Simulation summary

formula  symmetry  method  formation energy per atom [eV/atom]  measured
NbRh$_2$  No. 62  PBE  -0.49  -
Ca$_2$HgN  No. 63  r2SCAN+rVV10  -0.86  -
CeIr3  R-3m  PBE  -0.60  -
K2InH2(BH4)  P21/c  r2SCANh  -0.34  -
TbPd2PtSi  P4mm  r2SCAN  -1.03  -
CaRh$_2$P$_2$  No. 139  PET-OMAD-S (machine-learned potential)  -1.05  -
YMgRh$_4$  No. 216  r2SCAN  -0.56  -
delafossite CuGaO2  R-3m  vdW-DF-cx  -1.42  -
NaLu(SO$_4$)$_2$  No. 11  r2SCAN  -2.21  -
CsRbNa$_2$O$_2$  No. 129  r2SCAN  -1.21  -
Tl$_3$SbS$_4$  No. 217  HSEsol  -0.28  -
Al2GeSiO7  Cm  SevenNet-0+D3(BJ) (machine-learned potential)  -2.64  -
Ti$_2$Nb$_3$Pt$_3$B  No. 193  r2SCAN  -0.76  -
Cd2SnBi2  P-3m1  r2SCAN  0.07  -
Eu2Co6Be9Si2  R-3m  PBE  -0.07  -
Na$_4$HI$_3$  No. 221  LDA  -1.22  -
Sm$_2$MgPdO$_6$  No. 14  PBE  -2.42  -
SrAuBi  No. 186  r2SCAN  -0.85  -
MnZn$_2$P$_2$  No. 43  r2SCAN+rVV10  -0.28  -
Ti$_2$GeH  No. 140  r2SCAN  -0.69  -
CuPb$_2$Sn$_2$  No. 37  r2SCAN  0.12  -
Cu2Co3Ni3  P-4m2  PBEsol  0.11  -
orthorhombic perovskite cesium strontium chloride  -  r2SCAN+rVV10  -2.68  -
NaMn2O4  Imma  r2SCAN  -2.02  -
VTaNbC$_3$  No. 107  PBEsol  -0.57  -
Gd$_3$OsC$_4$  No. 71  r2SCAN  -0.27  -
ZrGeTe  I4/mmm  r2SCAN+rVV10  -0.88  -
TiNbC2  P-3m1  r2SCAN  -0.48  -
NaNCO  No. 160  PBE  -0.99  formation enthalpy = -1.05 eV/atom (298.15 K, critically evaluated thermochemical data)
rock-salt CaS  Fm-3m  HSEsol  -2.37  formation enthalpy = -478.3 kJ/mol (B1, 298 K)
Ag$_2$MgI$_4$  No. 227  PBE  -0.52  -
KNa(BH$_4$)$_2$  No. 166  r2SCAN+rVV10  -0.41  -